* CaTa2O(P4O13)(P2O7) [C2/m], Ti on Ta's site, site 4g at 0 0.24 0: r²SCAN with HSE06 band edges (remark: further charges may be stable) emission width at 300 K (electron capture at charge 0) 0.86 eV
* BaHfP2O8 [P-3m1]: GGA-PBEsol elastic constant C33 82.40 GPa, elastic constant C44 43.16 GPa, Poisson's ratio (Hill average) 0.251, longitudinal speed of sound in a polycrystal 5.206 km/s, transverse speed of sound in a polycrystal 3.004 km/s, elastic Debye temperature 403.6 K
* anti-Ruddlesden-Popper Sr4Sb2O: HSE06 with spin–orbit coupling undoped Seebeck coefficient (a, 900 K) -258 μV/K, undoped Seebeck coefficient (c, 900 K) -104 μV/K
* CuSbS3 [R-3, #148]: r²SCAN+rVV10 shifted to the HSE06 gap calculated onset above band gap 0.12 eV, onset of direct absorption at 10 per μm 1.97 eV, direct absorption at 589 nm 15 per μm, efficiency of an ideal solar cell 0.5 μm thick by direct absorption 26.2 %
* sodium magnesium rhodium oxide (Na2MgRh2O6) [C2/m, #12]: r²SCAN nearest neighbours (Rh–O) 2.00 Å, nearest neighbours (Mg–O) 2.06 Å, nearest neighbours (Na–O) 2.36 Å
* strontium indium nitride (Sr6In2N) [Fm-3m, #225]: r²SCAN mean Bader charge (Sr) 1.20 e, mean Bader charge (In) -2.35 e, mean Bader charge (N) -2.02 e
* ErSi/Si(110) contact, with interfacial Pt: r²SCAN with HSE06 band edges (remark: this method failed its lab check; 4f levels left out) electron barrier 0.61 eV, hole barrier 0.51 eV
* germanium(IV) sulfide [F222, #22], start: r²SCAN: GW (G0W0 from r²SCAN) calculated band gap 5.05 eV [expt.: GeS2 (phase not stated): band gap 3.4 eV]
* mercury beryllium selenide (Hg3BeSe4) [I-42m, #121], (001)-oriented surface: r²SCAN surface ionization energy 5.52 eV
* intermetallic Pd4Ag5 [Immm, #71], +1.5% biaxial strain in the (100) plane: r²SCAN lattice constant a 2.817 Å, lattice constant b 8.664 Å, lattice constant c 12.08 Å, density 10.87 g/cm³, mean distance to the nearest neighbour 2.814 Å, shortest distance from Ag to its first shell of neighbours 2.816 Å
* silver magnesium indium selenide (AgMg2InSe4) [Cm, #8], conduction electrons: r²SCAN with spin–orbit coupling (remark: The undoped crystal's own electrons and holes change the coefficient by 10 μV/K or more up to 10¹⁸ per cm³ at 900 K, and the second set's often at heavier doping and lower temperature too. Those values hang on the gap, and on giving electrons and holes the same relaxation time. r2SCAN usually makes a gap too narrow. HSE06 gives these bands a gap of 1.15 eV) Seebeck coefficient at 300 K (doping 1e+18 per cm³) -258 μV/K, Seebeck coefficient at 300 K (doping 1e+19 per cm³) -99 μV/K, Seebeck coefficient at 300 K (doping 1e+20 per cm³) -29 μV/K
* CoGeTeO6 [P-31c, #163]: r²SCAN+U volume 10.8 Å³ per atom
* La3Ru2B2N3 [I4/mmm, #139]: r²SCAN (remark: metallic, and in good metals electrons carry most of the heat) bulk over shear modulus 2.54, longitudinal sound speed 5.80 km/s, transverse sound speed 2.95 km/s, mean sound speed 3.30 km/s, Debye temperature 400 K, minimum lattice thermal conductivity 1.1 W/(m K)
* rubidium lutetium beryllium fluoride (RbLuBeF6) [P21/m, #11]: r²SCAN (remark: without LO-TO splitting) highest zone-center phonon frequency 851 cm⁻¹
* zirconium copper germanide (Zr2CuGe4) [Cmcm, #63]: r²SCAN with spin–orbit coupling (remark: The undoped crystal's own electrons and holes change the coefficient by 10 μV/K or more up to 10²¹ per cm³ at 300 K, up to 10²¹ at 600 K and up to 10²¹ at 900 K, and the second set's often at heavier doping and lower temperature too. Those values hang on the overlap, and on giving electrons and holes the same relaxation time) undoped Seebeck coefficient (a, 300 K) 7 μV/K, undoped Seebeck coefficient (a, 600 K) 11 μV/K, undoped Seebeck coefficient (a, 900 K) 13 μV/K, undoped Seebeck coefficient (b, 300 K) 10 μV/K, undoped Seebeck coefficient (b, 900 K) 25 μV/K
* lithium thallium sulfide (LiTlS) [P3m1, #156]: GGA-PBEsol lowest optical phonon at the zone centre (negative if imaginary) 108.4 cm⁻¹, mean electronic relative permittivity 7.450, long-wavelength refractive index (mean over directions) 2.729
* MoTeS [R3m, #160]: r²SCAN+rVV10 formation energy -0.59 eV per atom
* amorphous As0.18Se0.49S0.33: r²SCAN (remark: a learned potential made the glass) static dielectric constant 8.27
* W3Mo2S5Se5 [Cm, #8], 2D sheet, 1 layer: r²SCAN+D3(BJ) cleavage energy 0.45 J/m²
* Rb2CuAuIBr5 [Fmm2, #42]: r²SCAN hole mass (harmonic mean over directions) 0.277 m_e
* P63/mmc Pt2B(0001) on Pmn21 TaIrTe4(001): r²SCAN+rVV10 work of separation 1.61 J/m², shortest distance across 2.67 Å, contact potential 0.88 eV
* InBi(102) [P4/nmm]/Ru(10-11) [P63/mmc], fit 4: r²SCAN+rVV10 work of separation 2.68 J/m², shortest distance across 2.68 Å, contact potential -0.859 eV
* amorphous Si29S71: r²SCAN+rVV10 (remark: a learned potential made the glass) harmonic heat capacity (500 K) 0.745 J/(g K), harmonic heat capacity (600 K) 0.762 J/(g K)
* Cd7Se3Te4 [R3m, #160]: Stillinger-Weber (force field) lowest optical phonon at the zone centre (negative if imaginary) 24.26 cm⁻¹
* rubidium silver zinc chloride (RbAgZnCl4) [P21/m, #11]: r²SCAN+rVV10 energy above hull 17 meV/atom, cohesive energy 3.04 eV/atom, density 3.68 g/cm³
* Ti2Ir2BiAs [Pm], O on As's site, site 1b at 0.12 0.5 0.88, in the growth that favours it most: r²SCAN with HSE06 band edges (remark: further charges may be stable) formation energy with Fermi level at valence band top (charge 0) 5.89 eV, formation energy with Fermi level at valence band top (charge -1) 6.07 eV, formation energy with Fermi level at valence band top (charge -2) 6.89 eV, formation energy with Fermi level at valence band top (charge -3) 7.74 eV
* intermetallic Zr2CoAu [P4/mmm, #123]: r²SCAN reflectance (450 nm) 40 %, reflectance (550 nm) 45 %, reflectance (633 nm) 49 %, reflectance (650 nm) 50 %
* CaYB2Se6 [R-3]: BLYP formation energy -0.99 eV per atom
* Co2BPSe6 [R3, #146]: r²SCAN+rVV10 net magnetic moment 0.00 μB per atom
* TiS2 [I4/m]: GGA-PBEsol lowest optical phonon at the zone centre (negative if imaginary) 79.04 cm⁻¹
* lanthanum cobalt oxide (La3Co2O9) [Cc, #9]: r²SCAN+U shifted to the HSE06 gap calculated onset above band gap 0.01 eV, onset of direct absorption at 10 per μm 2.04 eV, direct absorption at 589 nm 12 per μm, efficiency of an ideal solar cell 0.5 μm thick by direct absorption 24.4 %
* B3 aluminium arsenide: HSE06+D3 volume 22.1 Å³ per atom [expt.: volume 22.67 Å³/atom (diffraction)]